Calculated properties

Within GGA-PBEsol, D03 Fe₃Ga (remark: doubtful) is found to have a crystallographic density Dx of 8.663 g/cm^3, an average nearest-neighbour interatomic distance of 2.454 Å, a unit cell dimension a of 5.666 Å and a mean bond length between the Fe site and its 8 nearest neighbours of 2.454 Å. In the lab, it shows a = 5.812 Å. a-Al₂₃.₅Mg₆.₆P₅.₄Si₃.₁O₆₁.₅ was studied in r2SCAN+rVV10 (remark: a learned potential made the glass), where its mass density ρm equals 2.98 g/cm^3. Within r2SCAN+rVV10, rhombohedral NaSb(PO₄)₂ [R3̄, rhombohedral] is found to have a crystallographic density Dx of 3.86 g/cm^3, a decomposition energy ΔEd (compound minus competing phases) of 28 meV atom⁻¹ and a cohesive energy of 4.97 eV per atom. monoclinic La₂PtO₅ [C2/c, monoclinic] was studied in r²SCAN, where its crystallographic density Dx equals 7.87 g/cm^3, its decomposition energy ΔEd (compound minus competing phases) equals 74 meV atom⁻¹ and its cohesive energy equals 6.02 eV per atom. Within r2SCAN+rVV10, PdAuO2 [P2/m] is found to have a crystallographic density Dx of 10.53 g/cm^3, a decomposition energy ΔEd (compound minus competing phases) of 76 meV atom⁻¹, a cohesive energy of 3.79 eV per atom and a DOS at the Fermi level of 0.05 per eV per atom. Within r²SCAN, monoclinic BaTeF [P2₁/c, monoclinic] is found to have a crystallographic density Dx of 5.18 g/cm^3 and a cohesive energy of 4.42 eV per atom. trigonal ordered Hf₀.₅Ti₀.₅SiO₄ [P3, trigonal] was studied in r²SCAN, where its crystallographic density Dx equals 2.680 g/cm^3, its average nearest-neighbour interatomic distance equals 1.659 Å, its unit cell dimension a equals 5.622 Å, its unit cell dimension c equals 9.290 Å and its mean bond length between the Ti site and its 4 nearest neighbours equals 1.805 Å. a-ITZO (Zn:Sn:In = 64:31:5) was studied in r2SCAN+rVV10 (remark: a learned potential made the glass), where its mass density ρm equals 6.10 g/cm^3. rhombohedral ordered Cd₀.₇₅Zn₀.₂₅Se [R3m, rhombohedral] was studied in r²SCAN, where its crystallographic density Dx equals 5.469 g/cm^3, its average nearest-neighbour interatomic distance equals 2.577 Å, its unit cell dimension a equals 4.245 Å, its unit cell dimension c equals 41.93 Å and its mean bond length between the Se site and its 4 nearest neighbours equals 2.609 Å. Within r2SCAN+rVV10, amorphous silicon-antimony-selenium (14 at.% Si, 54 at.% Sb and 32 at.% Se) (remark: a learned potential made the glass) is found to have a dens. of 5.036 g/cm^3, a Young modulus of 24.247 GPa, a ⟨CN⟩ of 2.883, a bond length (mean) of 2.660 Å and a formation energy per atom of -0.082 eV per atom. Sm2SnI2 [R-3m] was studied in r2SCAN+rVV10, where its crystallographic density Dx equals 6.14 g/cm^3 and its decomposition energy ΔEd (compound minus competing phases) equals -43 meV atom⁻¹. Within r²SCAN, monoclinic Pd₁₆CdSi₁₅ [Cm, monoclinic] is found to have a crystallographic density Dx of 7.76 g/cm^3, a decomposition energy ΔEd (compound minus competing phases) of 10 meV atom⁻¹, a cohesive energy of 4.77 eV per atom and a DOS at the Fermi level of 0.23 per eV per atom. Na12Ag3InCl16 [Im-3m] was studied in r2SCAN+rVV10, where its crystallographic density Dx equals 3.00 g/cm^3 and its cohesive energy equals 3.24 eV per atom. tetragonal ordered Mg₀.₈Cd₀.₂Sb₂ [I4₁, tetragonal] was studied in r2SCAN+rVV10, where its crystallographic density Dx equals 5.13 g/cm^3, its decomposition energy ΔEd (compound minus competing phases) equals 33 meV atom⁻¹ and its cohesive energy equals 2.63 eV per atom. Within r2SCAN+rVV10, tetragonal Mg₄SnO₅ [I4/mmm, tetragonal] is found to have a crystallographic density Dx of 4.47 g/cm^3, a decomposition energy ΔEd (compound minus competing phases) of 52 meV atom⁻¹ and a cohesive energy of 5.16 eV per atom. Within r²SCAN, hexagonal Ti₂GaO [P6₃/mmc, hexagonal] is found to have a crystallographic density Dx of 5.932 g/cm^3, an average nearest-neighbour interatomic distance of 2.282 Å, a unit cell dimension a of 2.905 Å, a unit cell dimension c of 13.90 Å and an average distance between Ga and its 12 nearest neighbours of 2.820 Å.